Computed values

Cr1 W2, thin film exposing the (101) face, around 12 Å thick, {310} surface in the parent cubic setting; DFT-HSE06; calculated bandgap energy: 0.00 eV
Bi1.25Sb0.75S3 in Pnma, random alloy; DFT-HSE06; calculated bandgap energy: 1.95 eV
C11H9N3 in P-1; DFT-HSE06; calculated bandgap energy: 3.48 eV
Se2 Sr1 Tl2 in R-3m; HSE06+D3; calculated bandgap energy: 1.74 eV
Ag4 Ga1 O12 Ta3 in R-3; DFT-r2SCAN; calculated bandgap energy: 0.00 eV
BaYLiTe3 in P21/m; LAK; calculated bandgap energy: 1.34 eV
Br1 I3 Pd2 in P-4; an optimally tuned hybrid with spin-orbit coupling; calculated bandgap energy: 1.80 eV
La3Pd2Sb4 in C2/m; r2SCAN+rVV10; calculated bandgap energy: 0.00 eV
1T-NbS2; HSE06+D3(BJ); calculated bandgap energy: 0.00 eV; vs observed: NbS2 (P63/mmc): band gap = 0 eV (a metal, no gap)
Au3 Ge1 Sn2 in Cmc21; DFT-r2SCAN; calculated bandgap energy: 0.00 eV
Au1 In1 Se2 in R-3m; DFT-HSE06; calculated bandgap energy: 0.75 eV
Ge4 Hf4 Ni1 in C2/m; DFT-HSE06; calculated bandgap energy: 0.00 eV
Ca1 O3 in Aea2; DFT-r2SCAN; calculated bandgap energy: 2.90 eV
Ba2 Cr2 O13 Ti4 in C2/m; r2SCAN+U; calculated bandgap energy: 2.45 eV
Cd3 S2 Te1 in Imm2; DFT-r2SCAN; calculated bandgap energy: 0.97 eV
LiSi2O2(AsO4) in C2/c; DFT-r2SCAN; calculated bandgap energy: 4.71 eV
Ag1 Au1 F6 Pt1 in P-31c; DFT-HSE06; calculated bandgap energy: 2.68 eV
Al6 Co1 Pt1 in R3m, cell parameters taken from CoNiAl6; DFT-PBEsol; calculated bandgap energy: 0.00 eV
I6 Tl3 Y1 in C2; r2SCAN+rVV10; calculated bandgap energy: 2.88 eV
B20 FeSi; AK13; calculated bandgap energy: 0.30 eV; vs observed: band gap = 0.07 eV (cubic B20, single crystal, infrared reflectivity)
zircon (ZrSiO4), +1% (110) biaxial strain; DFT-r2SCAN; calculated bandgap energy: 5.17 eV; vs observed: unstrained ZrSiO4 (body-centred tetragonal, I41/amd): band gap = 6.5 eV (approximate)
C4 O6 in P21/c; HISS; calculated bandgap energy: 5.89 eV
B2 Fe1 Mo2 in P4/mbm; DFT-r2SCAN; calculated bandgap energy: 0.00 eV
Ca4 Sn1 Te5 in I4/mmm; DFT-HSE06; calculated bandgap energy: 0.99 eV